According to r2SCAN, Cu3Pd12Sn (space group P4/mmm) has an enthalpy of formation of -0.15 eV/atom.
At the r2SCAN level, BeP2Zn2 (space group P42/nmc) shows an enthalpy of formation of -0.24 eV/atom.
At the PBEsol level, AgLu2Sn (space group Fm-3m) shows an enthalpy of formation of -0.47 eV/atom.
According to r2SCAN, Pb2CaSbBr2Cl (space group P4/mmm) has an enthalpy of formation of -1.16 eV/atom.
At the optB86b-vdW level, Al4As2SeSn (space group I-42m) (remark: doubtful: it includes the strain energy of another functional's geometry) shows an enthalpy of formation of -0.36 eV/atom.
At the r2SCAN level, As2CsCu3Na2 (space group R-3m) shows an enthalpy of formation of -0.39 eV/atom.
At the r²SCAN+U+rVV10 level, Cl6In2MnTl2 (space group C2/m) shows an enthalpy of formation of -1.17 eV/atom.
According to r²SCAN+U, Mn2O12RuSr6 (space group C2/m) has an enthalpy of formation of -2.66 eV/atom.
At the BEEF-vdW level, F6Fr3Y (space group I4/m) shows an enthalpy of formation of -3.43 eV/atom.
At the r²SCAN+rVV10 level, a random alloy of Sn0.762Cr0.238Se2 (space group P-3m1) shows an enthalpy of formation of -0.47 eV/atom.
At the r²SCAN+U level, FeGeK2O4 (space group I-4) shows an enthalpy of formation of -1.89 eV/atom.
According to MS1, NbRb3SSeTe2 (space group Cm) has an enthalpy of formation of -1.07 eV/atom.
According to LDA, iridium diselenide (space group P42/mnm) has an enthalpy of formation of -0.08 eV/atom.
According to r2SCAN, Li2Ag4P6O18·2H2O (space group P-1) has an enthalpy of formation of -1.80 eV/atom.
According to r²SCAN+rVV10, La4P2Te (space group R-3m) has an enthalpy of formation of -1.58 eV/atom.
According to r2SCAN, Te3TiZr (space group P21/m) has an enthalpy of formation of -0.96 eV/atom.
According to r2SCAN, BeTe2Zn (space group P-4m2) has an enthalpy of formation of -0.50 eV/atom.
According to r2SCAN, Cs2O7Pb2Ti2 (space group P-3m1) has an enthalpy of formation of -2.41 eV/atom.
According to MACE-MPA-0 (machine-learned potential), BrClCuO2Sr2 (space group I4mm) has an enthalpy of formation of -2.15 eV/atom.
At the r2SCAN level, CCo2Ta4 (space group Fd-3m) shows an enthalpy of formation of -0.40 eV/atom.
At the r2SCAN level, Ir5PdTa2 (space group P4/mmm) shows an enthalpy of formation of -0.67 eV/atom.
At the r2SCAN level, Ag2BaS2 (space group I4/mmm) shows an enthalpy of formation of -1.03 eV/atom.
According to RPA@r²SCAN, Ti2Hg (space group I4/mmm) has an enthalpy of formation of -0.12 eV/atom.
At the r2SCAN level, C6Mn12Y (space group R-3m) shows an enthalpy of formation of 0.02 eV/atom.
According to r²SCAN+rVV10, Cu3N3Nb2S (space group P1) has an enthalpy of formation of -0.66 eV/atom.
As measured, NiZr (Cmcm) has a formation enthalpy of -101 kJ/mol (by direct synthesis calorimetry). According to BEEF-vdW, with its ensemble's spread, B33 NiZr has an enthalpy of formation of -0.47 eV/atom.
At the r2SCAN level, Ce2InS5 (space group Pbam) shows an enthalpy of formation of -1.75 eV/atom.
According to r2SCAN, Cu2Zn7 (space group P-31m) has an enthalpy of formation of -0.02 eV/atom.
At the r2SCAN level, AuGeS3Y (space group Pnma) shows an enthalpy of formation of -1.04 eV/atom.
At the LDA level, Al2BiIn2P3 (space group Amm2) shows an enthalpy of formation of -0.23 eV/atom.
According to MS0, CCrHf4N4 (space group I4mm) has an enthalpy of formation of -1.42 eV/atom.
According to r²SCAN+rVV10, Pb2S2SeSn2Te (space group Amm2) has an enthalpy of formation of -0.54 eV/atom.